Crystal  Symmetry  Case  Method  Remark  Result  measured
Ni2RhSb  P4/mmm, tetragonal  -  DFT (r2SCAN)  -  interband ε2 (0.5 eV) 30; interband ε2 (0.75 eV) 48; interband ε2 (1 eV) 54; interband ε2 (1.25 eV) 46; interband ε2 (1.5 eV) 44; interband ε2 (2 eV) 33  -
Hf4N5  R-3m, rhombohedral  -  DFT (r2SCAN)  -  computed band gap 0.00 eV  -
ScP on 4H-SiC(0001)  -  -  DFT (r2SCAN)  -  interface energy 2.00 J/m²  -
Ba3Ru2OsO9  R-3m, rhombohedral  -  DFT (r2SCAN)  -  computed band gap with spin-orbit coupling 0.00 eV  -
C12H13NO5  P-1, triclinic  -  r2SCAN+rVV10  -  electrons per atom (filled shells, C 2p) 2.7; band centre from the valence band top (filled shells, C 2p) -5.01 eV; electrons per atom (filled shells, H 1s) 0.6; band centre from the valence band top (filled shells, H 1s) -5.83 eV; electrons per atom (filled shells, O 2p) 4.6; band centre from the valence band top (filled shells, O 2p) -3.76 eV  -
CaCu2S2  P-3m1  S vacancy  r2SCAN with HSE06 band edges  -  transition level above valence band (+2/0) 0.52 eV; transition level below conduction band (+2/0) 1.90 eV; transition level above valence band (0/-1) 2.12 eV; transition level below conduction band (0/-1) 0.29 eV; transition level above valence band (-1/-2) 2.36 eV; transition level below conduction band (-1/-2) 0.06 eV  -
HoRh  Pm-3m  -  BLYP  -  volume 20.7 Å³/atom  volume 19.44 Å³/atom (diffraction)
calcium selenite  R-3, rhombohedral  -  DFT (r2SCAN)  -  magnetic moment 0.00 μB/atom  -
MgZrN2  R-3m, rhombohedral  N-site vacancy  hybrid DFT (HSE06)  further charges may be stable  transition level above valence band (+3/+2) 0.84 eV; transition level below conduction band (+3/+2) 1.21 eV; transition level above valence band (+2/+1) 1.51 eV; transition level below conduction band (+2/+1) 0.53 eV; transition level above valence band (+1/0) 2.04 eV; transition level below conduction band (+1/0) 0.00 eV  -
CdSnSb2(010) slab  P21/c, monoclinic  -  r2SCAN+rVV10  -  work function 4.52 eV  -
Cu4Ag  P4/nmm, tetragonal  -  DFT (r2SCAN)  -  formation energy 0.05 eV/atom  -
C10H16BrCuN4Se2  C2/c, monoclinic  -  r2SCAN+rVV10  -  nearest neighbours (H–C) 1.08 Å; nearest neighbours (N–C) 1.35 Å; nearest neighbours (C–Se) 1.87 Å; nearest neighbours (Cu–Se) 2.31 Å; nearest neighbours (Cu–Br) 2.40 Å  -
Zr2TiS3Se3  R3  -  r2SCAN+D3(BJ)  -  electron effective mass 0.66 m_e  -
Y4O4S3  Amm2, orthorhombic  p-type transport  r2SCAN + SOC  -  highest power factor over relaxation time (300 K) 6.8 ×10¹⁰ W/(m K² s); highest power factor over relaxation time (600 K) 17 ×10¹⁰ W/(m K² s); highest power factor over relaxation time (900 K) 26 ×10¹⁰ W/(m K² s)  -
RbPuRuO6  Imma, orthorhombic  -  DFT (r2SCAN)  -  volume 16.1 Å³/atom  -
Ca3WO6  P21/c  -  r2SCAN+rVV10  -  shear modulus 71 GPa; Young's modulus 182 GPa  -
CuMg3Sn2S8  Imm2  -  hybrid DFT (HSE06)  -  sizes of the largest moments within atomic spheres (Cu) 0.49 μB; sizes of the largest moments within atomic spheres (S) 0.12 μB  -
C11H15NO3  P-1, triclinic  -  hybrid DFT (HSE06)  -  computed band gap 4.29 eV  -
Sr3BN3  P4/mmm, tetragonal  Sr-site vacancy, Wyckoff position 2h (0.5, 0.5, 0.29)  hybrid DFT (HSE06)  -  transition level above valence band (0/-1) 0.03 eV; transition level below conduction band (0/-1) 1.30 eV; transition level above valence band (-1/-2) 0.12 eV; transition level below conduction band (-1/-2) 1.21 eV  -
Sc4AgIn3  P4/mmm  -  DFT (r2SCAN)  -  interband ε2 (3 eV) 11; interband ε2 (5 eV) 11  -
calcium metavanadate  C2/m, monoclinic  under uniaxial strain of -0.5% in the [001] direction  HSE06+BSE  -  binding energy of the lowest direct exciton 1.806 eV; energy of the lowest bright exciton 2.702 eV; refractive index at 589 nm with excitons 2.130  -
Zr3Co2Ru  Cmmm  -  DFT (r2SCAN)  -  reflectance (450 nm) 51 %; reflectance (550 nm) 49 %; reflectance (633 nm) 48 %; reflectance (650 nm) 48 %  -
LaHfSbO6  P312, trigonal  -  SevenNet-0 (machine-learned potential)  -  formation energy -2.81 eV/atom  -
RbNiU2S4  Cmcm, orthorhombic  -  hybrid DFT (HSE06)  -  computed band gap 0.34 eV  -
CsZn4P3  P4/mmm, tetragonal  temperature: 300 K  DFT (r2SCAN)  -  median speed (heat carriers along the worst direction) 1.5 km/s; median lifetime (heat carriers along the worst direction) 15 ps  -
La2HfO5  C2/c  -  DFT (r2SCAN)  -  strongest infrared line 251 cm-1; strongest infrared line's intensity 1947 km/mol; total infrared intensity 8316 km/mol; highest polar longitudinal frequency 630 cm-1  -
NaInSe2(10-14) with a TaS2(0001) overlayer  -  -  r2SCAN+rVV10  -  shortest distance across 3.11 Å; interface dipole 0.735 eV  -
K2NiF4-type strontium orthostannate  I4/mmm, tetragonal  interstitial Sr  hybrid DFT (HSE06)  further charges may be stable  transition level above valence band (+2/+1) 4.46 eV; transition level below conduction band (+2/+1) 0.05 eV; transition level above valence band (+1/0) 4.50 eV; transition level below conduction band (+1/0) 0.01 eV  -
C6H4Br2O2Se  Pc  -  HSE06+BSE  -  binding energy of the lowest direct exciton 1.669 eV; energy of the lowest bright exciton 3.321 eV  -
SrCdBiH  P4/nmm  -  r2SCAN shifted to the HSE06 gap  -  refractive index at 589 nm (across c) 4.57; refractive index at 589 nm (along c) 4.74  -
Ti2PdSn  P4/mmm, tetragonal  -  DFT (r2SCAN)  -  states at the Fermi level 0.56 per eV per atom  -
Cs2ThF6  Immm, orthorhombic  -  DFT (r2SCAN)  -  energy above hull 18 meV/atom; cohesive energy 5.25 eV/atom; density 5.18 g/cm³; formation energy with spin-orbit coupling -3.848 eV/atom  -